DFT results

At the r²SCAN level, tetragonal Rh3Ge (I4/mcm) shows an atomic volume of 13.9 Å³/atom.
At the r²SCAN+rVV10 level, rhombohedral CaSe (calcium monoselenide) (R3m) shows an atomic volume of 26.1 Å³/atom.
At the r²SCAN+rVV10 level, monoclinic Th3Sn2N2 (C2/m) shows an atomic volume of 24.7 Å³/atom.
According to LDA, tetragonal Sr2CuO2Cl2 (SCOC) (I4/mmm) has an atomic volume of 16.4 Å³/atom. Experimentally, Sr2CuO2Cl2 (I4/mmm) has a volume of 17.63 Å³/atom (diffraction).
According to r²SCAN, a randomly substituted solid solution of Sc5Si2.25Ga0.75 (P6_3/mcm) has an atomic volume of 20.0 Å³/atom.
At the revTPSS level, tetragonal Nb4NiBi2 (I4/mcm) shows an atomic volume of 19.4 Å³/atom.
According to PBEsol, monoclinic La2Mo2C3 (C2/m) ((100) biaxial strain, ε = -1.5%) has an atomic volume of 15.7 Å³/atom.
At the HISS level, delta′-NbN (P63/mmc) shows an atomic volume of 10.4 Å³/atom. In experiments on NbN (P63/mmc), the volume is 10.55 Å³/atom (diffraction).